Simulation summary

CeSnO4 in R-3m, 1 + 1 superlattice / rev-vdW-DF2 / bulk modulus: 161 GPa
P63/mmc Ru(0001) on F-43m GaN(110) / r2SCAN+rVV10 / shortest distance across: 2.18 Å / interface dipole: 0.588 eV
Sr$_4$SnSi$_3$ in Pmm2, No. 25 / r2SCAN meta-GGA / nearest neighbours (Si–Si): 2.54 Å / nearest neighbours (Sn–Si): 2.70 Å / nearest neighbours (Sr–Si): 3.29 Å / nearest neighbours (Sr–Sn): 3.33 Å
Li$_3$NbSe$_4$ in Pmn2$_1$, No. 31 / r2SCAN+rVV10 / volume: 24.8 Å³/atom
HfZr$_4$Se$_7$Te$_3$ in P3m1, No. 156 / DFT-LDA / density of states within about 0.4 eV of the Fermi level: 0.249 states/eV per atom
plumboselite (Pb3SeO5) in Cmc21, sheet, 1 layer / MACE-MPA-0 (machine-learned potential) (remark: doubtful: it includes the strain energy of another functional's geometry) / formation energy: -1.16 eV/atom
InAl$_3$As$_4$ in P$\bar{4}$3m, No. 215 / r2SCAN meta-GGA / mean phonon frequency (In): 129 cm-1 / mean phonon frequency (Al): 295 cm-1 / mean phonon frequency (As): 176 cm-1
Ba$_2$Nb$_6$O$_{15}$(TeO$_3$)$_2$ in C2/m, No. 12 / HSE06 hybrid DFT / electronic permittivity: 4.45 / refractive index: 2.11 / birefringence: 0.116 / reflectance below the gap: 0.127 / electronic polarisability: 58.5 Å³ per formula unit
SrBi2PdO6 in R3 / r2SCAN meta-GGA / distance to the next valence band: 0.27 eV
NaH3Co2Mo2O10 in C2/m / GW (G0W0 from r2SCAN) / calculated widest gap near the Fermi level: 3.418 eV / calculated gap between filled and empty levels: 3.418 eV
HoNiSi$_2$ in Cmcm, No. 63 / r2SCAN meta-GGA / interband ε2 (3 eV): 14 / interband ε2 (5 eV): 9.5
Zr$_6$AuBi in Pm$\bar{3}$, No. 200 / r2SCAN meta-GGA / interband ε2 (3 eV): 9.9 / interband ε2 (5 eV): 7.8
BaAu2GeSe4 in I222, at 300 K / r2SCAN+rVV10 / median speed (heat carriers along the worst direction): 0.77 km/s / median lifetime (heat carriers along the worst direction): 11 ps
LaAu$_2$Al$_4$Si in P4/nmm, No. 129 / r2SCAN meta-GGA / wavelength (dip in reflectance): 460 nm / reflectance (dip in reflectance): 48 %
Sr$_2$N$_2$Cl in C2/c, No. 15 / PET-OMAD-S (machine-learned potential) / formation energy: -1.30 eV/atom
RbTlNiBr$_4$ in P2$_1$/m, No. 11 / r2SCAN+U+rVV10 / energy above hull: 64 meV/atom / density: 4.88 g/cm³ / formation energy with spin-orbit coupling: -1.049 eV/atom
Si2Sb2Te5Se in P1 / rVV10 / calculated band gap: 0.35 eV
neodymium(III) telluride in Pnma, No. 62 / optB86b-vdW / volume: 32.2 Å³/atom; vs measured: volume = 31.72 Å³/atom (153 K, diffraction)
Ba$_2$CaGa$_2$P$_4$ in C2/m, No. 12, evaluated at temperature T = 300 K / r2SCAN+rVV10 / lattice thermal conductivity within one 100 nm grain (a): 1.5 W/(m K) / lattice thermal conductivity within one 100 nm grain (b): 3.2 W/(m K) / lattice thermal conductivity within one 100 nm grain (c): 1.4 W/(m K)
SrUVO$_6$ in P312, No. 149 / r2SCAN+U / magnetisation: 0.088 T
La$_3$YSe$_4$ in Cmmm, No. 65 / r2SCAN+rVV10 / elastic constant (C44): 17.6 GPa / elastic constant (C55): 86.4 GPa / elastic constant (C66): 15.3 GPa
MgCdTe$_2$ in P3m1, No. 156, CB electrons / r2SCAN + SOC / highest power factor over relaxation time (300 K): 1.5 ×10¹⁰ W/(m K² s) / highest power factor over relaxation time (600 K): 4.1 ×10¹⁰ W/(m K² s) / highest power factor over relaxation time (900 K): 7.9 ×10¹⁰ W/(m K² s)
RbTl$_2$Sn$_2$Cl$_7$ in Imm2, No. 44 / r2SCAN+rVV10 / volume: 33.3 Å³/atom
Gd5Ru2O12 in C2/m / r2SCAN meta-GGA / net magnetic moment: 0.00 μB/atom